Compound & Space group & Case & Method & Remark & Result & experiment \\
\hline
beryllium cadmium telluride Be4CdTe5 & I-4m2, No. 119 & - & GGA-PBEsol & - & elastic constant C13 40.86 GPa; elastic constant C33 91.22 GPa; elastic constant C44 37.37 GPa; Poisson's ratio (Hill average) 0.264; longitudinal speed of sound in a polycrystal 4.258 km/s; transverse speed of sound in a polycrystal 2.412 km/s & - \\
alpha-ruthenium tetraphosphide & P2_1/c, No. 14 & temperature: 600, bands: hse06, carriers: holes, doping: 19 & r2SCAN's bands fitted to HSE06's (with spin-orbit coupling) & - & band gap of the bands used, in HSE06 with spin-orbit coupling 1.49 eV & - \\
Mn2GeTe4 & I-42m, No. 121 & - & GGA-PBEsol & - & magnetic moment 0.00 μB/atom & - \\
Nb-Zn-Al compound Nb2Zn3Al & R-3m, No. 166 & - & r²SCAN & - & volume 14.9 Å³/atom & - \\
TlSe-type TlInS2 & I4/mcm & - & r²SCAN & - & computed least direct gap 1.24 eV & TlInS2 (monoclinic layered, C2/c): smallest direct gap = 2.28 eV (300 K, optical measurements) \\
Cr-Mn-Fe compound Cr6MnFe & P4/mmm, No. 123 & - & r²SCAN & - & site moments (Mn) -3.38 μB; site moments (Fe) -0.51 μB & - \\
K2PdF4 & C2/m & at 300 K & r²SCAN & - & lattice thermal conductivity within one 100 nm grain (a) 1.2 W/(m K); lattice thermal conductivity within one 100 nm grain (b) 1.9 W/(m K); lattice thermal conductivity within one 100 nm grain (c) 1.2 W/(m K) & - \\
TiZrCu & I4/mmm & random alloy & r²SCAN & - & volume 17.3 Å³/atom & - \\
interface between RhAs and c-BN(001) & - & - & r2SCAN with HSE06 band edges & this method failed its lab check & electron barrier 3.24 eV; hole barrier 2.54 eV & - \\
AgZnAsO4 & I-4, No. 82 & N_O & r2SCAN with HSE06 band edges & - & zero phonon line (hole capture at charge -1) 1.72 eV; emission peak if radiative (hole capture at charge -1) 1.18 eV & - \\
tantalum vanadium germanide Ta2V3Ge & P6_3/mmc, No. 194 & - & r²SCAN & - & magnetic moment 0.00 μB/atom & - \\
In2Ga2Sn & P4/mbm & - & r²SCAN & - & unscreened plasma energy of free electrons 7.74 eV; least unscreened plasma energy over polarisations 6.96 eV; lowest plasmon 12.29 eV; plasmonic quality −ε1/ε2 at 633 nm 1.8; sunlight absorbed by an opaque piece 12 %; daylight through a 10 nm film 11 % & - \\
AcOCl (actinium oxychloride) & P4/nmm, No. 129 & - & r²SCAN & - & electrons per atom (filled shells, Cl 3p) 5.4; band centre from the valence band top (filled shells, Cl 3p) -2.03 eV & - \\
amorphous Co57Ni27Y16 & - & - & r²SCAN & a learned potential made the glass & harmonic heat capacity (500 K) 0.382 J/(g K); harmonic heat capacity (600 K) 0.385 J/(g K) & - \\
Cs2CrBr2Cl2 & Cmce & - & r2SCAN+U+rVV10 & - & computed band gap 1.61 eV & - \\
C24H32FeN2O10 & P-1, No. 2 & - & r2SCAN+rVV10 & - & site moments (Fe) 3.55 μB & - \\
zirconium ruthenium fluoride ZrRuF8 & P2/m, No. 10 & - & r2SCAN+rVV10 & - & density 4.38 g/cm³; energy above competing phases 32 meV/atom; cohesive energy 4.96 eV/atom & - \\
NbO2 (niobium(IV) oxide) & P2_1/c, No. 14 & V_Nb, under the most favorable growth conditions for the defect & r2SCAN with HSE06 band edges & - & formation energy with Fermi level at valence band top (charge -1) 2.53 eV & - \\
Nb-Ni compound NbNi4 & I4/m, No. 87 & - & MACE-MPA-0 (machine-learned potential) & - & bulk modulus 208 GPa & - \\
Ti6W5Al & Immm & +3% uniaxial strain along [100] & r²SCAN & - & longest distance from Al to its first shell of neighbours 3.224 Å; mean transverse strain -0.943 % & - \\
Sr3AlAs3 & Cmce & C on As's site, site 8f at 0 0.21 0.4 & r2SCAN+rVV10 with HSE06 band edges & - & emission width at 300 K (electron capture at charge 0) 0.35 eV & - \\
B0.133Al0.867N & P6_3mc, No. 186 & substitutionally disordered alloy & r²SCAN & - & formation energy -1.47 eV/atom & - \\
Fddd TiGe2(010) on Fm-3m Co(111) & - & - & r2SCAN+rVV10 & - & work of separation 3.05 J/m²; shortest distance across 2.37 Å; contact potential -0.51 eV & - \\
NaCl-type stannous sulfide & - & hole transport & HSE06 with spin–orbit coupling & - & Seebeck coefficient at 900 K (doping 1e+18 per cm³) -11 μV/K; Seebeck coefficient at 900 K (doping 1e+19 per cm³) 15 μV/K; Seebeck coefficient at 900 K (doping 1e+20 per cm³) 126 μV/K; Seebeck coefficient at 900 K (doping 1e+21 per cm³) 83 μV/K & - \\
Be3SiB2 & P31 & - & r²SCAN & - & density 2.48 g/cm³; cohesive energy 4.78 eV/atom & - \\
InGaZnO4 (indium gallium zinc oxide) & P2/m, No. 10 & Al_Zn-Sn_In, ordered alloy & HSE & - & binding energy (positive if they attract) (Fermi level at the valence band's top) -0.32 eV; binding energy (positive if they attract) (Fermi level at mid-gap) -0.32 eV; binding energy (positive if they attract) (Fermi level at the conduction band's bottom) -0.32 eV; binding energy (positive if they attract) (between neutral defects) -0.32 eV & - \\
barium indium molybdenum oxide Ba3In2MoO9 & Immm, No. 71 & - & r²SCAN & - & volume 14.4 Å³/atom & - \\
strontium copper oxide SrCu2O4 & I4_1/a, No. 88 & O_i, in equilibrium with the host's decomposition products & r2SCAN with HSE06 band edges & further charges may be stable & formation energy with Fermi level in mid gap 2.44 eV & - \\
Na2OsO5(O2) & P2_1, No. 4 & - & r²SCAN & - & magnetisation 0.14 T & - \\
Hf-Co-Ni-Al compound HfCoNiAl & F-43m, No. 216 & - & r²SCAN & - & plasma frequency 3.49 eV; rms Fermi velocity 5.76 ×10⁵ m/s; resistivity times mean free path 25.0 ×10⁻¹⁶ Ω m²; spin polarisation of current 99 % & - \\
yttrium iridium boride Y2IrB6 & Pbam, No. 55 & - & r²SCAN & - & shear modulus 168 GPa; Young's modulus 396 GPa; Poisson ratio 0.18; density 7.47 g/cm³; hydrostatic bulk modulus 207 GPa; universal anisotropy index 0.11 & - \\
La6BO6N3 & Cmcm, No. 63 & hole transport & r2SCAN with spin–orbit coupling & The undoped crystal's own electrons and holes change the coefficient by 10 μV/K or more up to 10¹⁸ per cm³ at 900 K, and the second set's often at heavier doping and lower temperature too. Those values hang on the gap, and on giving electrons and holes the same relaxation time. r2SCAN usually makes a gap too narrow. HSE06 gives these bands a gap of 2.02 eV & Seebeck coefficient at 900 K (doping 1e+18 per cm³) 713 μV/K; Seebeck coefficient at 900 K (doping 1e+19 per cm³) 532 μV/K; Seebeck coefficient at 900 K (doping 1e+20 per cm³) 333 μV/K; Seebeck coefficient at 900 K (doping 1e+21 per cm³) 124 μV/K & - \\